We ran r²SCAN+rVV10 on trigonal BaMg$_2$Bi$_2$ (#164) and found that its density is 5.93 g/cm^3, its energy relative to competing phases is -98 meV/atom and its atomization energy per atom is 2.98 eV/atom. In experiments on it, the density is 5.95 g/cm³ (Al2CaSi2 type, X-ray density).
When monoclinic CsAu(BrO$_3$)$_4$ (#5) is calculated with HSE06, the computed bandgap is 3.82 eV.
When BaLa2MnS5 (I4/mcm) is calculated with r2SCAN, the formation enthalpy is -2.22 eV/atom.
We ran r²SCAN+rVV10 on SnSbTe4 (P-3m1) and found that its energy relative to competing phases is 36 meV/atom and its DOS at E$_F$ is 0.04 per eV per atom.
When tetragonal ordered Hg$_{0.5}$Zn$_{0.5}$Te (#122) is calculated with PBEsol, at 300 K with vibrations, the atomic volume at 300 K with phonon contributions (PBEsol) is 31.16 Å3/atom.
We ran r2SCAN on the (103) tetragonal CaPd$_2$Si$_2$ surface (#139) and found that its workfunction is 3.90 eV.
We ran GFN1-xTB (tight binding) on α-Ti (P63/mmc) (-1.5% biaxial strain in the (0001) plane) and found that its volume is 18.0 Å3/atom. In experiments on unstrained Ti (P63/mmc), the volume is 17.64 Å³/atom (diffraction).
When rock-salt CaO (Fm-3m) is calculated with PET-OMAD-S (machine-learned potential) (remark: without LO-TO splitting), the top zone-centre optical mode is 269 cm⁻¹. As measured, it has a highest zone-centre phonon of 295 cm⁻¹ (infrared dielectric response).
We ran r²SCAN+rVV10, averaged at 300 K on monoclinic BiCl (#12) and found that its mean hole effective mass m$_h$* is 0.41 m_e.
We ran PBEsol on rhombohedral SmPaP$_2$ (#166) and found that its mean linear thermal expansion coefficient at 300 K (full QHA, PBEsol) is 7.4 ppm/K, its proportion of the expansion from γ > 0 modes offset by γ < 0 modes at 300 K in PBEsol is 0.0 % and its PBEsol magnitude of the mean linear thermal expansivity at T = 300 K is 7.2 ppm/K.
We ran r²SCAN+rVV10 on monoclinic Ta$_2$O$_4$ICl (#12) and found that its formation enthalpy is -2.53 eV/atom.
We ran r2SCAN on Co9NiH2 (R-3m) and found that its density is 8.73 g/cm^3, its energy relative to competing phases is 32 meV/atom, its atomization energy per atom is 4.30 eV/atom and its DOS at E$_F$ is 0.57 per eV per atom.